According to r2SCAN, Al3IrCa2 in P63/mmc, #194 has an electron-phonon coupling strength of 0.41, a relative contribution of the three lowest phonon branches to λ of 11 %, a SC transition temperature (Tc) of 0.48 K, an anisotropic superconducting transition temperature of 0.66 K, a critical temperature Tc estimated with McMillan's equation of 0.55 K and an Allen–Dynes Tc of 0.56 K.
At the r2SCAN level, alpha-tungsten disilicide shows an electron-phonon coupling strength of 0.08, a relative contribution of the three lowest phonon branches to λ of 52 %, a SC transition temperature (Tc) of 0.00 K, an anisotropic superconducting transition temperature of 0.00 K, a γ (with electron-phonon mass enhancement) of 0.49 mJ/(K² mol of formula units) and a total DOS at the Fermi level (both spins) of 0.06 per eV per atom.
According to r2SCAN, Rh4SrAs12 in Im-3, #204 has an electron-phonon coupling strength of 0.69, a relative contribution of the three lowest phonon branches to λ of 9 %, a SC transition temperature (Tc) of 4.9 K, an anisotropic superconducting transition temperature of 5.4 K, a critical temperature Tc estimated with McMillan's equation of 5.3 K and an Allen–Dynes Tc of 5.5 K.
At the r2SCAN level, NaCl-type yttrium bismuthide shows an electron-phonon coupling strength of 0.09, a relative contribution of the three lowest phonon branches to λ of 33 %, a SC transition temperature (Tc) of 0.00 K, an anisotropic superconducting transition temperature of 0.00 K, a γ (with electron-phonon mass enhancement) of 0.57 mJ/(K² mol of formula units) and a total DOS at the Fermi level (both spins) of 0.11 per eV per atom.
At the PBEsol with spin–orbit coupling level, LaPdTl in P-62m shows an electron-phonon coupling strength of 0.56, a relative contribution of the three lowest phonon branches to λ of 24 %, a SC transition temperature (Tc) of 1.1 K, an anisotropic superconducting transition temperature of 1.1 K, a critical temperature Tc estimated with McMillan's equation of 1.2 K and an Allen–Dynes Tc of 1.2 K.
According to r2SCAN, Ir3MoTi4 in I4/mmm, #139 has an electron-phonon coupling strength of 0.47, a relative contribution of the three lowest phonon branches to λ of 39 %, a SC transition temperature (Tc) of 0.71 K, an anisotropic superconducting transition temperature of 0.93 K, a critical temperature Tc estimated with McMillan's equation of 0.85 K and an Allen–Dynes Tc of 0.87 K.
At the r2SCAN level, GaZr4C2 in Cmcm, #63 shows an electron-phonon coupling strength of 0.37, a relative contribution of the three lowest phonon branches to λ of 16 %, a SC transition temperature (Tc) of 0.24 K, an anisotropic superconducting transition temperature of 0.26 K, a critical temperature Tc estimated with McMillan's equation of 0.28 K and an Allen–Dynes Tc of 0.29 K.
According to r2SCAN, Ga2CuSc in Cmcm, #63 has an electron-phonon coupling strength of 0.33, a relative contribution of the three lowest phonon branches to λ of 28 %, a SC transition temperature (Tc) of 0.00 K, an anisotropic superconducting transition temperature of 0.00 K, a γ (with electron-phonon mass enhancement) of 4.7 mJ/(K² mol of formula units) and a total DOS at the Fermi level (both spins) of 0.37 per eV per atom.
According to r2SCAN, α-Pd3Mg has an electron-phonon coupling strength of 0.36, a relative contribution of the three lowest phonon branches to λ of 37 %, a SC transition temperature (Tc) of 0.00 K, an anisotropic superconducting transition temperature of 0.14 K, a γ (with electron-phonon mass enhancement) of 14 mJ/(K² mol of formula units) and a total DOS at the Fermi level (both spins) of 1.09 per eV per atom.
At the r2SCAN level, ordered Zr0.25Ti0.75N in Cmmm, #65 shows an electron-phonon coupling strength of 0.82, a relative contribution of the three lowest phonon branches to λ of 31 %, a SC transition temperature (Tc) of 13 K, an anisotropic superconducting transition temperature of 13 K, a critical temperature Tc estimated with McMillan's equation of 14 K and an Allen–Dynes Tc of 15 K.
According to r2SCAN, Al3Ir in P63/mmc, #194 has an electron-phonon coupling strength of 0.59, a relative contribution of the three lowest phonon branches to λ of 41 %, a SC transition temperature (Tc) of 2.0 K, an anisotropic superconducting transition temperature of 3.4 K, a critical temperature Tc estimated with McMillan's equation of 2.4 K and an Allen–Dynes Tc of 2.5 K.
According to PBEsol with spin–orbit coupling, MoWV in I4mm, #107 has an electron-phonon coupling strength of 0.18, a relative contribution of the three lowest phonon branches to λ of 36 %, a SC transition temperature (Tc) of 0.00 K, an anisotropic superconducting transition temperature of 0.00 K, a γ (with electron-phonon mass enhancement) of 3.5 mJ/(K² mol of formula units) and a total DOS at the Fermi level (both spins) of 0.41 per eV per atom.
According to r2SCAN, CaPd2Si2 in I4/mmm has an electron-phonon coupling strength of 0.44, a relative contribution of the three lowest phonon branches to λ of 41 %, a SC transition temperature (Tc) of 0.61 K, an anisotropic superconducting transition temperature of 0.71 K, a critical temperature Tc estimated with McMillan's equation of 0.75 K and an Allen–Dynes Tc of 0.76 K.
According to PBEsol with spin–orbit coupling, BaPt2Ga4 in Immm has an electron-phonon coupling strength of 0.36, a relative contribution of the three lowest phonon branches to λ of 30 %, a SC transition temperature (Tc) of 0.00 K, an anisotropic superconducting transition temperature of 0.00 K, a γ (with electron-phonon mass enhancement) of 7.7 mJ/(K² mol of formula units) and a total DOS at the Fermi level (both spins) of 0.35 per eV per atom.
At the r2SCAN level, orthorhombic CuS in Cmcm shows an electron-phonon coupling strength of 0.35, a relative contribution of the three lowest phonon branches to λ of 43 %, a SC transition temperature (Tc) of 0.00 K, an anisotropic superconducting transition temperature of 0.00 K, a γ (with electron-phonon mass enhancement) of 1.8 mJ/(K² mol of formula units) and a total DOS at the Fermi level (both spins) of 0.28 per eV per atom. Experimentally, it has a superconducting temperature of 1.6 K.
According to r2SCAN, Al9Ca2Sr3 in R-3m, #166 has an electron-phonon coupling strength of 0.31, a relative contribution of the three lowest phonon branches to λ of 6 %, a SC transition temperature (Tc) of 0.00 K, an anisotropic superconducting transition temperature of 0.00 K, a γ (with electron-phonon mass enhancement) of 16 mJ/(K² mol of formula units) and a total DOS at the Fermi level (both spins) of 0.36 per eV per atom.